Simulation summary

## Tb3Co2Ge3 in Cmcm
r²SCAN results
V/N: 19.2 Å³/atom

## PtB in Fmmm
GGA-PBEsol results
V/N: 13.6 Å³/atom
experiment: PtB (P63/mmc): volume = 9.91 Å³/atom (diffraction)

## La4SeS3O4 in Cm, at 4 GPa
GGA-PBEsol results
V/N: 18.5 Å³/atom

## V8Ru in R-3
r²SCAN results
V/N: 13.2 Å³/atom

## Ag3PSe4 in P-43n
r²SCAN results
V/N: 23.9 Å³/atom

## CoTe in P6_3/mmc
r²SCAN results
V/N: 18.7 Å³/atom

## CoAg6Al in P4/mmm
GGA-PBEsol results
V/N: 15.7 Å³/atom

## Rh4IrZn5 in P4/mmm
r²SCAN results
V/N: 13.3 Å³/atom

## WPt5 in P4/mmm, at 4 GPa
OFR2 results
V/N: 15.0 Å³/atom

## Nb3V8Mo in P3m1
r²SCAN results
V/N: 14.8 Å³/atom

## C11b Ti2Pd
optB86b-vdW results
V/N: 15.8 Å³/atom
experiment: volume = 16.00 Å³/atom (diffraction)

## LiSr2LaTe4 in P2/m
r2SCAN+rVV10 results
V/N: 34.5 Å³/atom

## zincblende CdSe in F-43m, +2% biaxial strain in the (110) plane
bond-order (force field) results
V/N: 28.2 Å³/atom
experiment: unstrained CdSe (P63mc): volume = 28.05 Å³/atom (diffraction)

## TiRuPt2Si5 in P3m1, +0.75% uniaxial strain along [0001]
r²SCAN results
V/N: 15.9 Å³/atom

## CaNi2PdO6 in Cmmm
r2SCAN+U results
V/N: 10.4 Å³/atom

## Cu2Al3 in P-3m1, +1.6% biaxial strain in the (10-10) plane
PET-OMat-S (machine-learned potential) results
V/N: 15.1 Å³/atom

## C19H10ClNO4 in Cc
r2SCAN+rVV10 results
V/N: 10.1 Å³/atom

## PbCd2Br6 in C2/m
r2SCAN+rVV10 results
V/N: 31.1 Å³/atom

## Ag2Au9Sn in P4/mmm
r²SCAN results
V/N: 17.9 Å³/atom

## GdPaMn4Si4 in P4/mmm
r²SCAN results
V/N: 16.7 Å³/atom

## Cs6SbTe5O11F7 in P-1
r2SCAN+rVV10 results
V/N: 21.5 Å³/atom

## RbOCN in Ima2
r²SCAN results
V/N: 18.2 Å³/atom

## Y2Ni2Ga3 in C2/m
SevenNet-l3i5 (machine-learned potential) results
V/N: 17.8 Å³/atom

## CdPbF6 in R-3
GGA-PBEsol results
V/N: 16.3 Å³/atom